| Formula | Symmetry | experiment | Method | Result |
|---|---|---|---|---|
| Ba3SrTa2S9 | P-3m1 | - | MACE-MPA-0 (machine-learned potential) | elastic constant C$_{44}$ 16.31 GPa; ν$_H$ 0.334; aggregate compressional wave velocity V$_P$ 3.869 km s⁻¹; isotropic aggregate V$_S$ 1.930 km s⁻¹; Θ$_D$ (elastic) 213.5 K |
| CoAl4 | I4/mmm | - | PET-OMAD-S (machine-learned potential) | elastic constant C$_{44}$ 35.39 GPa; ν$_H$ 0.289; aggregate compressional wave velocity V$_P$ 6.500 km s⁻¹; isotropic aggregate V$_S$ 3.538 km s⁻¹; Θ$_D$ (elastic) 485.7 K |
| BaLi$_2$P$_2$ | I4/mmm, #139 | - | PET-MAD-S 1.6 (machine-learned potential) | elastic constant C$_{44}$ 48.09 GPa; ν$_H$ 0.148; aggregate compressional wave velocity V$_P$ 5.364 km s⁻¹; isotropic aggregate V$_S$ 3.448 km s⁻¹; Θ$_D$ (elastic) 415.9 K |
| Ge$_2$IrNiSi$_2$ | R$\bar{3}$m, #166 | - | MACE-MPA-0 (machine-learned potential) | elastic constant C$_{44}$ 39.88 GPa; ν$_H$ 0.396; aggregate compressional wave velocity V$_P$ 4.981 km s⁻¹; isotropic aggregate V$_S$ 2.064 km s⁻¹; Θ$_D$ (elastic) 278.4 K |
| Ca2AuB | R3m | - | SevenNet-l3i5 (machine-learned potential) | elastic constant C$_{44}$ 5.81 GPa; ν$_H$ 0.294; aggregate compressional wave velocity V$_P$ 3.049 km s⁻¹; isotropic aggregate V$_S$ 1.647 km s⁻¹; Θ$_D$ (elastic) 184.2 K |
| TaV2C2 | R-3m | - | PET-OMAD-S (machine-learned potential) | elastic constant C$_{44}$ 86.31 GPa; ν$_H$ 0.295; aggregate compressional wave velocity V$_P$ 6.436 km s⁻¹; isotropic aggregate V$_S$ 3.472 km s⁻¹; Θ$_D$ (elastic) 521.1 K |
| B$_2$CoNiY | I$\bar{4}$m2, #119 | - | SevenNet-0 (machine-learned potential) | elastic constant C$_{44}$ 69.95 GPa; ν$_H$ 0.281; aggregate compressional wave velocity V$_P$ 6.175 km s⁻¹; isotropic aggregate V$_S$ 3.411 km s⁻¹; Θ$_D$ (elastic) 494.8 K |
| Ga$_2$In$_4$Se$_3$Te$_3$ | P3m1, #156 | - | PET-MAD-S 1.6+D3(BJ) (machine-learned potential) | elastic constant C$_{44}$ 9.43 GPa; ν$_H$ 0.232 |
| Ta3NbCr2 | P4/mmm | - | SevenNet-0 (machine-learned potential) | elastic constant C$_{44}$ 11.20 GPa; ν$_H$ 0.457; aggregate compressional wave velocity V$_P$ 4.298 km s⁻¹; isotropic aggregate V$_S$ 1.214 km s⁻¹; Θ$_D$ (elastic) 163.0 K |
| Be$_5$Cd$_3$Te$_8$ | R3m, #160 | - | PET-MAD-S 1.6 (machine-learned potential) | elastic constant C$_{44}$ 19.74 GPa; ν$_H$ 0.281; aggregate compressional wave velocity V$_P$ 3.806 km s⁻¹; isotropic aggregate V$_S$ 2.099 km s⁻¹; Θ$_D$ (elastic) 232.0 K |
| CMo$_2$ | P$\bar{3}$m1, #164 | CMo2 (Pbcn): Poisson's ratio 0.264 (ultrasonic pulse-echo), longitudinal speed of sound 6.906 km/s (polycrystal, ultrasonic pulse-echo), transverse speed of sound 3.905 km/s (polycrystal, ultrasonic pulse-echo); MoC0.5 (α-CMo2, orthorhombic, Pbcn): Debye temperature 473 K (calorimetric, carbon ordered, low-temperature heat capacity) | MACE-MPA-0 (machine-learned potential) | elastic constant C$_{44}$ 103.3 GPa; ν$_H$ 0.327; aggregate compressional wave velocity V$_P$ 6.778 km s⁻¹; isotropic aggregate V$_S$ 3.440 km s⁻¹; Θ$_D$ (elastic) 496.4 K |
| NiV$_7$ | I4/mmm, #139 | - | MACE-MPA-0 (machine-learned potential) | elastic constant C$_{44}$ 47.64 GPa; ν$_H$ 0.380; aggregate compressional wave velocity V$_P$ 6.331 km s⁻¹; isotropic aggregate V$_S$ 2.783 km s⁻¹; Θ$_D$ (elastic) 397.4 K |
| Fe$_8$Pt | I4/mmm, #139 | - | EAM (force field) | elastic constant C$_{44}$ 127.0 GPa; frequency of the highest optical mode at Γ in the computed cell 314.5 cm^-1; ν$_H$ 0.308; aggregate compressional wave velocity V$_P$ 5.507 km s⁻¹; isotropic aggregate V$_S$ 2.902 km s⁻¹; Θ$_D$ (elastic) 426.7 K |
| PtCo8 | I4/mmm | - | PET-OMat-S (machine-learned potential) | elastic constant C$_{44}$ 134.4 GPa; frequency of the highest optical mode at Γ in the computed cell 264.6 cm^-1; ν$_H$ 0.268; aggregate compressional wave velocity V$_P$ 5.231 km s⁻¹; isotropic aggregate V$_S$ 2.947 km s⁻¹; Θ$_D$ (elastic) 432.9 K |
| GeSb$_2$SeTe$_3$ | R3m, #160 | - | LDA | elastic constant C$_{44}$ 38.75 GPa; ν$_H$ 0.236 |
| HfZr2MoN4 | P-6m2 | - | PET-MAD-S 1.6 (machine-learned potential) | elastic constant C$_{44}$ 139.3 GPa; ν$_H$ 0.228; aggregate compressional wave velocity V$_P$ 6.841 km s⁻¹; isotropic aggregate V$_S$ 4.060 km s⁻¹; Θ$_D$ (elastic) 596.7 K |
| HInS$_2$ | R3m, #160 | - | PBEsol | elastic constant C$_{44}$ 2.04 GPa |
| Sc2Cd | I4/mmm | - | MACE-MPA-0 (machine-learned potential) | elastic constant C$_{44}$ 55.69 GPa; ν$_H$ 0.262; aggregate compressional wave velocity V$_P$ 4.287 km s⁻¹; isotropic aggregate V$_S$ 2.434 km s⁻¹; Θ$_D$ (elastic) 281.6 K |
| AlBa$_4$Sn$_8$TlZn$_6$ | I$\bar{4}$2m, #121 | - | PET-OMat-S (machine-learned potential) | elastic constant C$_{44}$ 26.64 GPa; ν$_H$ 0.312; aggregate compressional wave velocity V$_P$ 3.149 km s⁻¹; isotropic aggregate V$_S$ 1.647 km s⁻¹; Θ$_D$ (elastic) 181.7 K |
| Hg$_2$Mg$_2$P$_4$Sr$_3$ | P$\bar{3}$m1, #164 | - | PET-OMAD-S (machine-learned potential) | elastic constant C$_{44}$ 37.60 GPa; ν$_H$ 0.258; aggregate compressional wave velocity V$_P$ 4.166 km s⁻¹; isotropic aggregate V$_S$ 2.378 km s⁻¹; Θ$_D$ (elastic) 272.8 K |